First-principles data

Task: estimate the r2SCAN+SOC result for electrons as charge carriers in K3VO2(SO4)2 [P21] (remark: The electrons are so heavy that they may hop rather than move in bands, which the calculation assumes).
Answer: Seebeck coefficient at 300 K (doping 1e+18 per cm³) -802 μV/K, Seebeck coefficient at 300 K (doping 1e+19 per cm³) -604 μV/K, Seebeck coefficient at 300 K (doping 1e+20 per cm³) -405 μV/K and Seebeck coefficient at 300 K (doping 1e+21 per cm³) -201 μV/K

Task: estimate the GGA-PBEsol result for NaHg2GaSe3S [Cm].
Answer: energy of formation -0.5 eV/atom

Q: What does HSE give for the (101) surface of Mg4ZnO5 [C2/m] (top layer Mg4ZnO5, then Mg4ZnO5, from the bulk band edges)?
A: The surface electron affinity is 0.6 eV.

Q: What does r²SCAN give for Hf5CrSb2 [I4/mcm]?
A: The states at the Fermi level per eV per atom of its element (Hf 5d) is 0.67, the states at the Fermi level per eV per atom of its element (Cr 3d) is 0.66, the states at the Fermi level per eV per atom of its element (Sb 5s) is 0.010 and the states at the Fermi level per eV per atom of its element (Sb 5p) is 0.079.

Q: What does r2SCAN+rVV10+SOC give for C4H12F4O2Se2Pb2 [P-1] (under 4.5 GPa) (remark: doubtful)?
A: The mean electron mass is 1.64 m_e.

Q: What does r²SCAN give for Na4Ru(NO2)6·H2O [C2/c]?
A: The quadrupole coupling size (H) is 0.255 MHz and the highest NQR line (H) is 0.198 MHz.

Task: estimate the LDA (VWN) result for Mo3Ag [Pm-3n].
Answer: density of states within about 0.2 eV of the Fermi level 0.724 states/eV per atom

Task: estimate the GGA-PBEsol result for BaVO3 [P-3m1].
Answer: volume 12 Å³/atom

Task: estimate the r2SCAN+D3(BJ)-ATM result for Cs6OPo2 [P-3m1].
Answer: volume 44 Å³/atom

Task: estimate the r2SCAN+SOC result for C10H13BrO4S [P-1].
Answer: r2SCAN gap with the coupling 3.93 eV

Task: estimate the r²SCAN result for La2NiRh [P21/m].
Answer: states at the Fermi level 0.60 per eV per atom

Task: estimate the r2SCAN+rVV10 result for Cd3Se2S [Cmc21].
Answer: net moment 0.0 μB/atom

Q: What does r²SCAN give for Y2ZrCo [Pnma]?
A: The resistivity times mean free path along worst axis is 27.4 ×10⁻¹⁶ Ω m² and the spin polarisation of current is 1 %.

Task: estimate the r²SCAN result for Eu2Pd2In [C2/c].
Answer: electrons per atom (filled shells, In 5s) 1.1, band centre from the Fermi level (filled shells, In 5s) -5.87 eV, electrons per atom (filled shells, In 5p) 2.1 and band centre from the Fermi level (filled shells, In 5p) -2.18 eV

Q: What does r2SCAN+SOC give for SrCaGe [Pnma] (remark: The undoped crystal's own electrons and holes change the coefficient by 10 μV/K or more up to 10¹⁸ per cm³ at 600 K and up to 10¹⁹ at 900 K, and the second set's often at heavier doping and lower temperature too. Those values, of which some even have their sign reversed, hang on the gap, and on giving electrons and holes the same relaxation time. r2SCAN usually makes a gap too narrow)?
A: The undoped conductivity over relaxation time (600 K) is 0.0062 ×10¹⁸ per Ω m s and the undoped conductivity over relaxation time (900 K) is 0.12 ×10¹⁸ per Ω m s.

Q: What does HSE give for a Sn vacancy defect (Vac_Sn) in alpha-tin monoxide [P4/nmm] (remark: shallow levels aren't counted)?
A: The only stable charge is -2 e.

Task: estimate the r²SCAN result for Y2PtAl3 [R-3m].
Answer: width of hyperbolic range 0.00 eV and mean interband ε2 from 800 to 2500 nm 43

Q: What does HSE give for RbYS2 [R-3m]?
A: The computed band gap is 3.3 eV.
In the lab, RbYS2 (R-3m) shows an optical gap of 4.04 eV (at room temperature, from photoluminescence excitation spectra, on an Eu-doped single crystal).

Q: What does r²SCAN give for NaPbGaF6 [P312]?
A: The hole mass (in the ab plane) is 1.4 m_e and the hole mass (along c) is 1.1 m_e.

Q: What does r²SCAN give for CsLu2Cu3Se5 [Cmcm]?
A: The energy above hull is 14 meV/atom, the cohesive energy is 4.32 eV/atom and the density is 6.99 g/cm³.

Q: What does r2SCAN with HSE06 band edges give for Ba on Cu's site in BaCuSeF [P4/nmm] (in the growth that favours it most) (remark: further charges may be stable)?
A: The formation energy with Fermi level in mid gap is 4.51 eV.

Q: What does r²SCAN give for TiCuCoAl [F-43m] (on the lattice of TiIrCoAl)?
A: The lowest optical phonon at the zone centre (negative if imaginary) is 163.4 cm⁻¹.

Task: estimate the r2SCAN+U result for LiNpO2(AsO4) [P-1].
Answer: mean Bader basin volume (Li) 3.4 Å³, mean Bader basin volume (Np) 14.9 Å³, mean Bader basin volume (As) 7.7 Å³ and mean Bader basin volume (O) 16.8 Å³

Q: What does r2SCAN+rVV10 give for orthorhombic Ir3Si4 (100) on a tetragonal Pr2O2Te (101) substrate (remark: this method failed a lab check: work of separation)?
A: The work of separation is 1.64 J/m².